| Formula | Space group | System | experimental value | Functional | Result |
|---|---|---|---|---|---|
| W2MoCr | Fm-3m | - | - | PET-OMAD-S (machine-learned potential) | lowest zone-center optical phonon frequency (negative if imaginary) 163.6 cm^-1; average linear CTE at 300 K 5.593 ×10⁻⁶ K⁻¹; thermodynamic Grüneisen parameter γth at 300 K 1.730; Cp (300 K) 93.76 J/(mol K); entropy (298.15 K) 120.68 J/(mol K) |
| MgAu₂Al | P6₃/mmc | - | - | r2SCAN | E_above_hull 0.0 meV/atom; cohesive energy Ec 3.57 eV atom⁻¹; density of states at the Fermi level 0.21 per eV per atom; bare electronic specific heat coefficient γ 1.96 mJ/(mol K²); mass density 10.35 g/cm³; E_form (SOC) -0.560 eV atom⁻¹ |
| PdSn₄ | Ccce | biaxial ε∥ = +1%, (001) plane | PdSn4 (Aea2): Sommerfeld coefficient = 7 mJ/(mol K²) (at low temperatures, by relaxation calorimetry, on a single crystal) | PBEsol+DMFT | electronic specific-heat coefficient γ 4.150 mJ/(mol K²) |
| HfZrV₄ | F222 | - | Hf0.5Zr0.5V2 (alloy, Laves phase, Fd-3m): Sommerfeld coefficient = 84.9 mJ/(mol K²) | r2SCAN | E_above_hull 49 meV/atom; cohesive energy Ec 5.08 eV atom⁻¹; density of states at the Fermi level 1.10 per eV per atom; bare electronic specific heat coefficient γ 15.48 mJ/(mol K²); mass density 7.70 g/cm³; E_form (SOC) 0.039 eV atom⁻¹ |